First-principles data

Formula; Space group; System; Theory; Result; observed
Mg2ZnSeS2; Cmc21; (110) surface, atoms: as cut, against: water; r2SCAN+rVV10; "surface semilocal ionisation energy 5.76 eV; surface semilocal electron affinity 2.40 eV; margin for making hydrogen at pH 7 without a hybrid 1.63 eV; margin for making oxygen at pH 7 without a hybrid 0.51 eV; limiting margin for splitting neutral water without a hybrid 0.51 eV"; -
Cl2CsHgNO3; P63/mmc; (10-12) surface, atoms: as cut; r2SCAN+rVV10; "surface semilocal ionisation energy 7.26 eV; surface semilocal electron affinity 3.66 eV"; -
orthorhombic BaSi2; Pnma; (010) surface; r2SCAN meta-GGA; "surface semilocal ionisation energy 3.96 eV; surface semilocal electron affinity 2.95 eV"; BaSi2 (Pnma): surface electron affinity 3.2 eV (film)
olivine-type dicalcium germanate; -; (100) surface, atoms: as cut; r2SCAN+rVV10; "surface semilocal ionisation energy 3.97 eV; surface semilocal electron affinity -0.30 eV"; -